Computed values

formula & space group & system & method & result & experimental value \\
\hline
zinc blende ZnSe & F$\bar{4}$3m & at 1.5 gigapascals & AM05 & volume 21.9 Å³ per atom & ZnSe (F-43m) at ambient pressure: volume = 22.76 Å³/atom (diffraction) \\
Cu7 Ga4 Zr4 & P$\bar{4}$3m & - & r2SCAN & volume 15.3 Å³ per atom & - \\
LuScNi2B8 & Amm2 & - & r2SCAN & volume 9.0 Å³ per atom & - \\
Ag4 K2 Se3 & C2/m & - & r2SCAN+rVV10 & bulk modulus 36 GPa & - \\
Be1 Li2 O2 & Amm2 & - & r2SCAN+rVV10 & shear modulus 54 GPa; Young's modulus 136 GPa & - \\
vanadium(IV) sulfide & P$\bar{3}$m1 & - & PBEsol & density 3.91 g/cm³; states at Fermi level 0.68 per eV per atom & - \\
NaRh2Si2 & I4/mmm & - & phonons alone in PBEsol, at 300 K & mean free path of electrons at 300 K 9.1 nm & - \\
Au1 Li1 P1 Sn1 Sr1 & P4/nmm & - & r2SCAN & resistivity at 300 K of a square wire 8 nm wide in r2SCAN 35.9 μΩ cm & - \\
CaCd2Sb2 & P-3m1 & - & PBEsol & lowest optical phonon at the zone centre (negative if imaginary) 43.37 cm⁻¹ & - \\
Cd1 Ni3 S4 & Pm$\bar{3}$n & - & r2SCAN & volume 16.0 Å³ per atom & - \\
antifluorite dicopper telluride & - & - & HSE06 & volume 19.7 Å³ per atom & - \\
sodium lanthanum oxide & R$\bar{3}$m & - & HSE06 & computed least direct gap 5.85 eV & - \\
Li3 N15 Na2 & C2/m & - & r2SCAN & density 1.93 g/cm³; energy above competing phases 42 meV/atom; cohesive energy 4.07 eV/atom & - \\
Ag1 Cd2 Se4 Tl1 & Cm & - & HSE06 & computed least direct gap 0.09 eV & - \\
defect chalcopyrite HgIn$_{2}$Te$_{4}$ & - & - & PBE & density 5.99 g/cm³; energy above competing phases -22 meV/atom; cohesive energy 2.37 eV/atom & density = 6.34 g/cm³ (defect chalcopyrite, 298 K) \\
La2 Mn1 O6 Pd1 & P2$_{1}$/c & - & r2SCAN+U & magnetic moment 0.00 μB per atom & - \\
Au4 Lu1 Sr1 & P4/mmm & - & isotropic Eliashberg theory in PBEsol & superconducting temperature by isotropic Eliashberg theory 0.0 K & - \\
SbAsO4 & I41 & - & r2SCAN & formation energy -1.29 eV per atom & - \\
LiZr2N3 & Immm & - & r2SCAN, of the electrons alone, at long wavelengths & refractive index 2.984; birefringence 0.305 & - \\
Mg2 Sb2 Yb1 & P$\bar{3}$m1 & +1.5% isotropic strain within the (0001) plane & PBEsol & lowest optical phonon at the zone centre (negative if imaginary) 78.06 cm⁻¹ & - \\
Au5 Mg5 Sn7 & P3m1 & - & r2SCAN & magnetic moment 0.00 μB per atom & - \\
rhombohedral KNbO3 & R3m & -2.25% biaxial strain in the (0001) plane & HSE06@PBE & computed band gap 3.86 eV & - \\
C2 Ta1 Ti1 & P4/mmm & - & PBEsol & elastic Debye temperature 720.4 K & - \\
Ag1 F6 Os1 & P4$_{2}$/mcm & - & r2SCAN & formation energy -1.85 eV per atom & - \\
Ag2 Ge1 K2 Se4 & Fddd & - & r2SCAN+rVV10 & density 4.63 g/cm³; energy above competing phases -12 meV/atom; cohesive energy 3.29 eV/atom & Ag2 Ge1 K2 Se4 (orthorhombic): density = 4.56 g/cm³ (X-ray density) \\
lithium zinc orthogermanate & I$\bar{4}$2m & - & HSE06 & computed least direct gap 4.92 eV; density 4.18 g/cm³ & - \\
lithium hexafluorophosphate & R$\bar{3}$ & - & r2SCAN0 & computed least direct gap 12.50 eV; density 3.00 g/cm³; energy above competing phases -83 meV/atom & density = 2.84 g/cm³ \\
Ag3 Ca1 Fe4 O12 & Im$\bar{3}$ & - & r2SCAN & density 6.33 g/cm³; cohesive energy 4.42 eV/atom; states at Fermi level 0.229 per eV per atom & - \\
caesium platinide & P$\bar{3}$m1 & - & a calculation of effective masses (r2SCAN on HSE06+D3's structure, without spin-orbit coupling) & mean hole mass 2.41 mₑ; density-of-states mass of the electrons 0.99 mₑ; electron mass in the lightest direction 0.65 mₑ; electron mass in the heaviest direction 0.70 mₑ; electrons' distance to the next band at their edge 1.68 eV; density-of-states mass of the holes 8.06 mₑ & - \\
Cs2PbPdBr6 & Fm-3m & - & r2SCAN+rVV10 & magnetic moment 0.00 μB per atom & - \\
Cu1 Ni1 Ru2 & P3m1 & - & PBE & volume 13.0 Å³ per atom & - \\
rhombohedral bismuth triselenide & - & - & rev-vdW-DF2 & magnetic moment 0.00 μB per atom & - \\